DFT results

Crystal  Space group  Case  Functional  Remark  Result  experimental value
P-3m1 PtTe2(0001) on Fd-3m YRh2(111)  -  -  r²SCAN+rVV10  -  work of separation 1.86 J/m²; shortest distance across 2.44 Å; contact potential 1.09 eV  -
cubic GeHfNSc6  F-43m  -  DFT-LDA  doubtful: it includes the strain energy of another functional's geometry  formation energy -0.69 eV per atom  -
orthorhombic Si4VW3  Pmmm  -  PET-OMat-S (machine-learned potential)  -  lowest optical phonon at the zone centre (negative if imaginary) -155.3 cm⁻¹  -
L12 InPt3  -  +2.4% uniaxial strain along [001]  DFT-LDA  -  volume 15.6 Å³ per atom  unstrained InPt3 (Pm-3m): volume = 15.86 Å³/atom (diffraction)
rhombohedral AtSeTl3  R-3m  -  r²SCAN+rVV10  -  mean Bader basin volume (Tl) 30.7 Å³; mean Bader basin volume (Se) 33.9 Å³; mean Bader basin volume (At) 51.9 Å³  -
rhombohedral gallium vanadate (GaVO4)  R-3  -  r²SCAN+rVV10  -  volume 12.3 Å³ per atom  -
AgIn5Se8(001) (P-42m)/Ge(100) (Fd-3m)  -  -  r²SCAN+rVV10 with HSE06 band edges  -  valence offset (film less substrate) -1.29 eV; conduction offset (film less substrate) -0.782 eV  -
Au4InGa2  R-3m  -  r2SCAN meta-GGA  -  states at the Fermi level per eV per atom of its element (Au 5d) 0.092; states at the Fermi level per eV per atom of its element (In 5s) 0.11; states at the Fermi level per eV per atom of its element (In 5p) 0.46; states at the Fermi level per eV per atom of its element (Ga 4s) 0.12; states at the Fermi level per eV per atom of its element (Ga 4p) 0.39  -
rhombohedral graphite (carbon)  -  -1% uniaxial strain along [11-20]  SCAN+rVV10  -  energy relative to the unstrained cell 3.187 meV/atom; uniaxial stress, positive in tension -11.16 GPa  -
chalcopyrite AgInS2  I-42d  -  the study of doping limits (r²SCAN+rVV10, against HSE06's band edges)  -  n-type doping limit below the conduction-band bottom -0.08 eV; p-type doping limit above the valence-band top 0.09 eV; higher doping limit 0.09 eV  -
Sc4BBr6  Pbam  -  r²SCAN+rVV10  -  plasma frequency 1.43 eV; rms Fermi velocity 2.56 ×10⁵ m/s; resistivity times mean free path 63.1 ×10⁻¹⁶ Ω m²; lowest plasma frequency 0.52 eV; highest plasma frequency 2.36 eV; resistivity times mean free path along best axis 23.9 ×10⁻¹⁶ Ω m²  -
orthorhombic CaO8TeZr2  Cmmm  H at an interstitial site  r²SCAN with HSE06 band edges  further charges may be stable  transition level above valence band (+1/-1) 3.13 eV; transition level below conduction band (+1/-1) 0.80 eV  -
hexagonal SeZr2  P6_3/mmc  -  r2SCAN meta-GGA  -  permittivity at 633 nm (ε1) 10; permittivity at 633 nm (ε2) 21  -
hcp lutetium  -  -  PET-OMat-S (machine-learned potential)  -  lowest optical phonon at the zone centre (negative if imaginary) 65.40 cm⁻¹  -
hexagonal Cu13Zn3  P-6m2  -  r2SCAN meta-GGA  -  width of hyperbolic range 0.00 eV; mean interband ε2 from 800 to 2500 nm 21  -
orthorhombic La2Pt  Pnma  -  r2SCAN meta-GGA  -  formation energy -0.90 eV per atom  -
tetragonal ClEuF  P4/nmm  -  r²SCANh  -  largest spin moment on one atom 6.624 μB  -
trigonal Hf2N6Ti3V  P-3m1  -  DFT (PBEsol)  -  lowest optical phonon at the zone centre (negative if imaginary) 85.39 cm⁻¹  -
Ti6Ru7Al16  Fm-3m  -  r2SCAN meta-GGA  metallic, and in good metals electrons carry most of the heat  bulk over shear modulus 1.86; longitudinal sound speed 6.98 km/s; transverse sound speed 3.90 km/s; mean sound speed 4.34 km/s; Debye temperature 522 K; minimum lattice thermal conductivity 1.3 W/(m K)  -
rhombohedral AgBrCaSe  R-3m  -  HSE06 hybrid DFT  -  calculated least direct gap 2.63 eV; calculated band gap with spin-orbit coupling 2.54 eV  -
Eu2SeBr2  P-3m1  -  r²SCAN+rVV10  -  mean Bader charge (Eu) 1.49 e; mean Bader charge (Se) -1.45 e; mean Bader charge (Br) -0.76 e  -
orthorhombic Al2IrSc8  Immm  -  r2SCAN meta-GGA  -  mean Bader basin volume (Sc) 14.7 Å³; mean Bader basin volume (Ir) 41.1 Å³; mean Bader basin volume (Al) 39.0 Å³  -
orthorhombic SSeSi  Cmmm  F-on-Se substitution  r²SCAN+rVV10 with HSE06 band edges  -  emission width at 300 K (electron capture at charge +1) 0.49 eV  -
cubic Al2OY6  Fm-3m  -  r2SCAN meta-GGA  without LO-TO splitting  highest zone-center phonon 357 cm⁻¹  -